First-principles data

When VSnF$_5$ (Immm, orthorhombic) (treated as non-magnetic) is calculated with DFT (r2SCAN), the mean density of states in a window of roughly ±0.4 eV centred on E$_F$ is 0.935 states/eV per atom.

We ran DFT (r2SCAN) on Ga$_4$Co$_2$Mn (P4/mmm, tetragonal) and found that its mean atomic volume is 13.7 Å³/atom.

We ran DFT (r2SCAN) on Au$_5$PdCa$_6$ (Cmmm, orthorhombic) and found that its single-crystal elastic constant C11 is 89.2 GPa, its single-crystal elastic constant C12 is 37.4 GPa, its single-crystal elastic constant C13 is 44.3 GPa, its single-crystal elastic constant C22 is 87.6 GPa, its single-crystal elastic constant C23 is 44.1 GPa and its single-crystal elastic constant C33 is 80.6 GPa.

We ran DFT (r2SCAN) on BiTi$_2$Zr (Cmcm, orthorhombic) and found that its shear modulus is 36 GPa and its Young's modulus is 96 GPa.

We ran DFT (r2SCAN) on Fe5Ni2 (R-3m) and found that its maximum local magnetic moment is 3.00 μ_B, its net magnetization is 2.29 T, its magnitude of the spin polarization at the Fermi level is 64.4 % and its FM stabilisation energy against the most favourable competing order is 119 meV per magnetic atom.

We ran r2SCAN+U on SrFe$_2$IrO$_8$ (P$\bar{1}$, triclinic) and found that its maximum spin moment within an atomic sphere is 3.77 μ_B.

When InPd$_2$Dy$_2$ (P4/mbm, tetragonal) is calculated with DFT (r2SCAN), the ρ$_a$(300 K) is 38 uOhm cm and the c-axis resistivity at 300 K is 29 uOhm cm.

When AlLiAs$_2$O$_7$ (C2, monoclinic) is calculated with DFT (r2SCAN), the ferroelectric switching barrier (upper bound) is 640 meV atom⁻¹, the upper bound on the ideal switching field is 349 MV/cm and the total-energy difference E(nonpolar reference) − E(polar) is 500 meV atom⁻¹.

We ran HISS on Y2PtCu (Amm2) and found that its mean density of states in a window of roughly ±0.2 eV centred on E$_F$ is 0.471 states/eV per atom and its average band velocity magnitude at E$_F$ is 5.169 10⁵ m/s.

When TaRu2Pt (P4/mmm) is calculated with DFT (r2SCAN) (remark: metallic, and in good metals electrons carry most of the heat), the Pugh's ratio B/G is 1.73, the longitudinal sound velocity is 5.74 km/s, the transverse sound velocity is 3.28 km/s, the mean sound velocity v$_m$ is 3.64 km/s, the Debye temp. is 442 K and the minimum lattice contribution to the thermal conductivity is 1.1 W m⁻¹ K⁻¹.

We ran DFT (r2SCAN) on AlFeHf (Cmcm, orthorhombic) and found that its mean atomic volume is 15.7 Å³/atom.

We ran DFT (r2SCAN) on Ti3InN (C2/m) and found that its single-crystal elastic constant C46 is 1.1 GPa.

When Hf$_3$PdS$_6$ (R$\bar{3}$, rhombohedral) is calculated with DFT (r2SCAN), the Pugh's ratio B/G is 2.49, the longitudinal sound velocity is 3.74 km/s, the transverse sound velocity is 1.91 km/s, the mean sound velocity v$_m$ is 2.14 km/s, the Debye temp. is 233 K and the minimum lattice contribution to the thermal conductivity is 0.56 W m⁻¹ K⁻¹.

Experiment gives C7H3ClN2O2 (P-1) a volume of 12.91 Å³/atom (294 K, diffraction). We ran r2SCAN+rVV10 on C$_7$H$_3$ClN$_2$O$_2$ (P$\bar{1}$, triclinic) and found that its mean atomic volume is 11.9 Å³/atom.

We ran DFT (r2SCAN) on AuK$_2$P (Cmcm, orthorhombic) and found that its electronic contribution to the dielectric constant from r2SCAN is 6.16.

We ran DFT (PBEsol) on Ti$_5$TaC$_3$ (P31m, trigonal) and found that its min. optical phonon freq. at Γ (imag. as negative) is 172.3 cm⁻¹.

We ran DFT (r2SCAN) on a (1 0 0)-oriented surface of Ga$_2$Ni$_2$La$_3$ (Pbcm, orthorhombic) (treated as non-magnetic) and found that its surface formation energy is 0.86 J/m2.

We ran DFT (PBEsol) on rock-salt lanthanum monosulfide (remark: doubtful) and found that its average band velocity magnitude at E$_F$ is 7.042 10⁵ m/s.

We ran DFT (r2SCAN) on Rh$_3$YC (Pm$\bar{3}$m, cubic) and found that its bare Drude plasma energy is 1.97 eV, its ħω of the lowest plasmon is 7.62 eV, its solar-weighted absorptance of an optically thick sample is 47 %, its luminous transmittance of a 10 nm thick film is 15 % and its absorptive part ε$_2$ of the interband dielectric function averaged from 800 to 2500 nm is 25.

As measured, Sb2Se3 (Pnma) has an electronic permittivity of 13.7 (along a, 300 K, infrared reflectance). We ran DFT (r2SCAN) on antimonselite (antimony selenide) and found that its electronic contribution to the dielectric constant from r2SCAN is 14.94.

When GaCoRuTa (F$\bar{4}$3m, cubic) (+2% biaxial strain parallel to (111), zero out-of-plane strain) is calculated with OFR2, the calculated electronic band gap is 0.00 eV.

When PtTiSc$_2$N (P4/mmm, tetragonal) is calculated with DFT (r2SCAN), the mean density of states in a window of roughly ±0.2 eV centred on E$_F$ is 0.769 states/eV per atom.

We ran DFT (r2SCAN) on gadolinium pyrosilicate (P$\bar{1}$, triclinic) (calculated at 300 K) and found that its κ$_{lat}$ (a axis) is 1.8 W m⁻¹ K⁻¹, its lattice thermal conductivity κ$_l$ in the b direction is 1.9 W m⁻¹ K⁻¹ and its lattice part of the thermal conductivity along c is 1.4 W m⁻¹ K⁻¹.

When GaTi$_2$S (R3m, rhombohedral) is calculated with DFT (PBEsol), the bulk elastic modulus is 121 GPa.

When Ag vacancy in Ag2AlBS4 (I-4) (site 2c at 0 0.5 0.25) is calculated with hybrid DFT (HSE06), the (-/0) defect level above the top of the valence band is 0.18 eV and the (-/0) defect level below the bottom of the conduction band is 3.05 eV.

When CuK$_5$Sb$_2$ (R$\bar{3}$m, rhombohedral) is calculated with r2SCAN+rVV10 and r2SCAN, the electron Fröhlich parameter α$_e$ is 1.35, the electron polaron binding energy is 19 meV, the electron polaron mass is 0.28 m_0, the valence-band Fröhlich constant is 4.34, the h⁺ polaron binding energy is 65 meV and the mean energy of the longitudinal polar phonons is 14 meV.

When Np$_2$PaNa$_3$S$_6$ (C2/m, monoclinic) is calculated with DFT (r2SCAN), the electronic density of states N(E$_F$) with SO coupling is 0.47 per eV per atom.

We ran DFT-LDA on KBiIn2I5Cl (P1) (remark: doubtful: it includes the strain energy of another functional's geometry) and found that its formation enthalpy is -0.92 eV atom⁻¹.

When V$_3$BO$_6$ (Pnma, orthorhombic) is calculated with r2SCAN+U+rVV10, the mass density is 4.50 g/cm³ and the signed distance to the hull of all other phases (positive above) is 0 meV atom⁻¹.

When BaMgGa2 (P21/m) is calculated with DFT (r2SCAN), the imaginary part of the dielectric constant due to interband transitions at 3 eV is 16 and the imaginary part of the dielectric constant due to interband transitions at 5 eV is 4.6.

We ran DFT (r2SCAN) on Ga$_3$InZn$_{14}$O$_{20}$ (P2$_1$/m, monoclinic) and found that its elongation of the Wulff shape is 1.05, its flatness of the crystal's equilibrium form is 2.87, its relative area of the most exposed facet family in the Wulff construction is 62 %, its average surface energy γ$_{avg}$ of the Wulff particle is 0.62 J/m2, its E$_f$ of a 5 nm nanoparticle is -1.653 eV atom⁻¹ and its sphericity of the equilibrium crystal shape is 0.72.

We ran DFT (r2SCAN) on ZrMg$_2$O$_3$ (P6$_3$/mmc, hexagonal) and found that its formation enthalpy is -2.87 eV atom⁻¹.